Simulation summary

CsPrS$_2$ (R$\bar{3}$m), substitutional holmium on the praseodymium site (Ho$_{\mathrm{Pr}}$) by r²SCAN+rVV10 with HSE06 band edges -> zero-phonon line for electron capture in charge state +1 2.78 eV, d$_{FC}$ (electron capture, initial charge state +1) 0.62 eV, average phonon energy for electron capture in charge state +1 23 meV, S (Huang–Rhys, lower bound) for e⁻ capture at q = +1 26.9, classical electron capture barrier ΔE$_b$ (initial charge +1) 1.88 eV, peak photon energy emitted if electron capture by the +1 charge state is radiative 2.16 eV
C$_8$H$_6$S$_2$ (P2$_1$/c) by r²SCAN+D4 -> ΔE$_f$ 0.0 eV atom⁻¹
K$_2$Si$_2$O$_5$ (Cc), missing potassium atom (v$_{\mathrm{K}}$), 4a site at (0.16, 0.22, 0.6) by r²SCAN with HSE06 band edges (remark: further charges may be stable) -> (-/0) charge transition level above the VBM 2.01 eV, (-/0) charge transition level below the CBM 4.16 eV
Pb2YSbO6 (Fm-3m) by evGW0@r²SCAN -> strong-absorption onset (α = 10 μm⁻¹) 3.766 eV, reflectance at 589 nm 18.41 %, refractive index at a wavelength of 589 nm 2.503, optical constant k at λ = 589 nm 0.000, refractive index at a wavelength of 193 nm 2.001, optical constant k at λ = 193 nm 1.739
BaMg$_2$OsH$_8$ (P4$_2$/mmc) by DFT-r2SCAN -> E_above_hull 0.0 meV/atom, energy of cohesion 3.20 eV atom⁻¹, ρ 4.79 g cm⁻³, ΔH$_f$ (incl. SOC) -0.503 eV atom⁻¹
MnO$_2$ (Pnnm), at 4.5 GPa by DFT-PBEsol -> mean atomic volume 9 Å3/atom; vs observed: MnO2 (P42/mnm) at ambient pressure: volume 9.24 Å³/atom (diffraction)
MgAl2S4 (Pnma), interstitial Al by r²SCAN with HSE06 band edges (remark: further charges may be stable) -> ZPL for capture of a valence-band hole (initial charge state +1) 2.24 eV, Franck–Condon shift for hole capture at charge +1 0.62 eV, average phonon energy for hole capture in charge state +1 47 meV, S (Huang–Rhys, lower bound) for h⁺ capture at q = +1 13.2, classical barrier ΔE$_b$ for non-radiative hole capture in the +1 charge state 1.07 eV, emission peak energy for radiative hole capture in charge state +1 1.63 eV
Hf3Si3N8 (C2) by WC (remark: doubtful: it includes the strain energy of another functional's geometry) -> ΔE$_f$ -1.2 eV atom⁻¹
Hf$_2$TiN$_2$ (R$\bar{3}$m) by DFT-r2SCAN -> mean atomic volume 13 Å3/atom
hexagonal MnNiGe (P6$_3$/mmc) by DFT-r2SCAN -> average Bader volume of Mn 10.9 Å3, average Bader volume of Ni 12.8 Å3, average Bader volume of Ge 15.6 Å3
K$_2$MnV$_2$O$_7$(001) slab (P$\bar{4}$2$_1$m), terminated by 2 K, with 2 O beneath by r²SCAN+U -> γ$_{surf}$ 0.3 J/m^2
Ba$_3$Fe$_2$IrO$_9$ (P6$_3$mc) by r²SCAN+U -> average Bader volume of Ba 21.7 Å3, average Bader volume of Fe 7.6 Å3, average Bader volume of Ir 10.3 Å3, average Bader volume of O 12.5 Å3